Calculated properties

tetragonal hafnium(IV) oxide, (100) surface, 10.8 Å film; PBE0@PBE; surface electron affinity 1.1 eV [observed: HfO2 (phase not stated): surface electron affinity = 2.7 eV]
ordered InTe0.5S0.5 in Pmn21, (100) surface, 8.4 Å film; LAK; surface electron affinity 4.4 eV
ordered Mg0.2Zn0.8O in I-4, (100) surface, 3.6 Å film; PBEsol; surface electron affinity 4.9 eV [observed: Mg0.2Zn0.8O (P63mc): surface electron affinity = 3.7 eV (film, UPS and UV-vis Tauc gap)]
ordered WS0.5Se1.5 in Pmn21, 2D sheet, 1 layer; r²SCAN+rVV10 (remark: doubtful); surface electron affinity 3.9 eV
KO3Br in R3m, (11-20) surface, 6.0 Å film; SCAN; surface electron affinity 2.0 eV
LiBiCl2Br2 in Cmmm, 2D sheet, 2 layers; PBEsol+D3(BJ); surface electron affinity 4.0 eV
ordered Cd0.5Zn0.5Te in I-42d, (110) surface, 11.1 Å film; HSE06; surface electron affinity 3.3 eV
dicesium oxide in R-3m, (11-20) surface, 8.5 Å film; HSE06@PBE; surface electron affinity 1.3 eV [observed: Cs2O (R-3m): surface electron affinity = 0.6 eV (approximate)]
indium(II) telluride in R3m, 2D sheet, 3 layers; PBE+D3(BJ) (remark: doubtful); surface electron affinity 4.1 eV
ilmenite-type lithium metaniobate in R-3, (10-11) surface, 8.7 Å film; r²SCAN+D3(BJ); surface electron affinity 3.5 eV [observed: LiNbO3 (R3c): surface electron affinity = 1.5 eV]
BiSbSeTe2, 2D sheet, two layers, parallel, Te over Se; r²SCAN+D3(BJ) (remark: doubtful); electron affinity 4.4 eV
tungsten(IV) sulfide, 2D sheet; rev-vdW-DF2; electron affinity 4.0 eV
silicon(IV) oxide in I-4, (110) surface, 18.8 Å film; LDA; surface electron affinity 4.7 eV [observed: SiO2 (amorphous): surface electron affinity = 0.9 eV (298 K)]
ZnLa2P2Te in P-6m2, (11-20) surface, 9.2 Å film; RPBE; surface electron affinity 3.0 eV
diamond cubic Si in Fd-3m, (001) surface, 6.8 Å film, hydrogen-capped; LDA; surface electron affinity 3.8 eV
Bi3SbTe6 in Cm, 2D sheet, 2 layers; LDA (remark: doubtful); surface electron affinity 4.8 eV